Simulation summary

crystal, space group, theory, remark, result, experiment
orthorhombic lithium selenoindate, -, HSE06, -, calculated lowest direct bandgap 2.66 eV; calculated energy gap including spin-orbit interaction 2.52 eV, "band gap = 2.83 eV (298 K), band gap = 2.83 eV (300 K, UV-vis-NIR transmission)"
cubic Cu₄Tm₂Rb₃Br₁₃, Pn-3, r2SCAN+rVV10, 4f levels left out, calculated lowest direct bandgap 2.45 eV, -
orthorhombic SrNi₂FeP₃O₁₂, Imma, HSE06, -, calculated lowest direct bandgap 3.44 eV, -
tetragonal BeCu₂SiS₄, I-42m, HSE06, -, calculated lowest direct bandgap 2.84 eV; calculated energy gap including spin-orbit interaction 2.69 eV, -
orthorhombic Si₂N₃H (silicon nitride imide), Cmc2₁, HSE06, -, calculated lowest direct bandgap 6.77 eV; calculated energy gap including spin-orbit interaction 6.58 eV, -
tetragonal AmBi₂O₄Br, P4/mmm, HSE06, -, calculated lowest direct bandgap 1.35 eV, -
NaCrZr2F11, C2/m, r2SCAN+U, -, calculated lowest direct bandgap 1.81 eV, -
orthorhombic In₂MnCl₄, Pbam, HSE06, -, calculated lowest direct bandgap 1.92 eV, -
monoclinic Tl₂CmP₂S₇, C2/m, HSE06, -, calculated lowest direct bandgap 3.06 eV; calculated energy gap including spin-orbit interaction 2.99 eV, -
rock-salt scandium(III) nitride, Fm-3m, HSE06, -, calculated lowest direct bandgap 2.01 eV, smallest direct gap = 2.1 eV (rock-salt)
orthorhombic CaSr₂P₄, Fdd2, HSE06, -, calculated lowest direct bandgap 1.63 eV, -
orthorhombic ordered CaTa₀.₅Nb₀.₅O₂F, Pma2, HSE06, -, calculated lowest direct bandgap 2.23 eV, -
Rb2U3O8(TeO3)2, P-1, HSE06, -, calculated lowest direct bandgap 4.00 eV; calculated energy gap including spin-orbit interaction 3.54 eV; calculated minimum vertical band gap in the presence of SOC 3.65 eV, -
double perovskite TaAlCa₂O₆, -, r2SCAN+rVV10, -, calculated lowest direct bandgap 4.87 eV, -
cubic Sc₂CdS₄, Fd-3m, r2SCANh, -, calculated lowest direct bandgap 1.97 eV, band gap = 2.3 eV (spinel)
K2GeSi6O15, Cc, HSE06, -, calculated lowest direct bandgap 6.65 eV; calculated energy gap including spin-orbit interaction 6.51 eV, -
hexagonal InFeO₃, P6₃/mmc, GW (G₀W₀@r2SCAN), -, calculated lowest direct bandgap 2.47 eV; calculated energy gap including spin-orbit interaction 2.44 eV; renormalisation factor Z at the valence-band maximum 0.68; quasiparticle residue at the bottom of the conduction band 0.66, -
triclinic GaInZnTeS₃, P1, r2SCAN+rVV10, -, calculated lowest direct bandgap 1.91 eV; calculated energy gap including spin-orbit interaction 1.86 eV, -
orthorhombic InBiSr₂Se₅, Cmc2₁, HSE06, -, calculated lowest direct bandgap 2.07 eV; calculated energy gap including spin-orbit interaction 1.60 eV; calculated minimum vertical band gap in the presence of SOC 1.85 eV, -
monoclinic PbNa₄Si₂S₆, C2, HSE06, -, calculated lowest direct bandgap 3.40 eV; calculated energy gap including spin-orbit interaction 2.56 eV; calculated minimum vertical band gap in the presence of SOC 2.95 eV, -
orthorhombic CdMgBaAs₂, Cmme, HSE06+D3, -, calculated lowest direct bandgap 0.93 eV; calculated energy gap including spin-orbit interaction 0.57 eV; density ρ 5.75 g/cm3; energy relative to competing phases 33 meV/atom, -
monoclinic TiRhCoSe₄, Cm, HSE06, -, calculated lowest direct bandgap 0.77 eV, -
trigonal ScLi₃P₂, P-3m1, HSE06, -, calculated lowest direct bandgap 1.64 eV; calculated energy gap including spin-orbit interaction 0.44 eV, -
luzonite-type In₀.₂₅Ga₀.₇₅As, -, HSE06, -, calculated lowest direct bandgap 1.00 eV; calculated energy gap including spin-orbit interaction 0.88 eV; calculated minimum vertical band gap in the presence of SOC 0.88 eV, "In0.25Ga0.75As (alloy, F-43m): band gap = 1.18 eV (film, strained on GaAs, optical measurement)"